* Al3In2Sb5 (Cmc21): r2SCAN+rVV10 cell volume per atom 31.2 Å^3/atom
* CdSnGeZnO4 (Pm): PBEsol cell volume per atom 14.1 Å^3/atom
* Ca2Mg3Al (R-3m): r2SCAN+D4 cell volume per atom 26.0 Å^3/atom
* SnTa2Te6 (P-1): rev-vdW-DF2 cell volume per atom 28.8 Å^3/atom
* Ni5GaSi (P4/mmm): r2SCAN cell volume per atom 11.5 Å^3/atom
* SnGeSTe (Pmn21): rVV10 cell volume per atom 28.2 Å^3/atom
* Br2Li5N (Immm): PBEsol cell volume per atom 16.8 Å^3/atom
* CrO4Sb (I41md): r2SCAN+U cell volume per atom 10.8 Å^3/atom
* As2Hg3O8 (Cmce): HSE06 cell volume per atom 15.3 Å^3/atom [measured: As2Hg3O8 (P21/c): volume = 14.58 Å³/atom (298 K, diffraction)]
* AgLaMgSe3 (P-1): r2SCAN+rVV10 cell volume per atom 23.4 Å^3/atom
* Ga3Na2Sb3 (Pnma): r2SCAN+rVV10 cell volume per atom 25.9 Å^3/atom
* BiK3O4 (P-1): r2SCAN cell volume per atom 18.9 Å^3/atom [measured: volume = 18.71 Å³/atom (diffraction)]
* Bi3InPd4Sr2 (P-4m2): r2SCAN+rVV10 cell volume per atom 24.4 Å^3/atom
* SrAl2Se4 (Cccm): PBEsol cell volume per atom 26.0 Å^3/atom
* CuHg2GaTe4 (I-4): r2SCAN+rVV10 cell volume per atom 30.5 Å^3/atom
* CuF3K (P4/mbm): r2SCAN+U cell volume per atom 13.3 Å^3/atom [measured: CuF3K (I4/mcm): volume = 13.48 Å³/atom (diffraction)]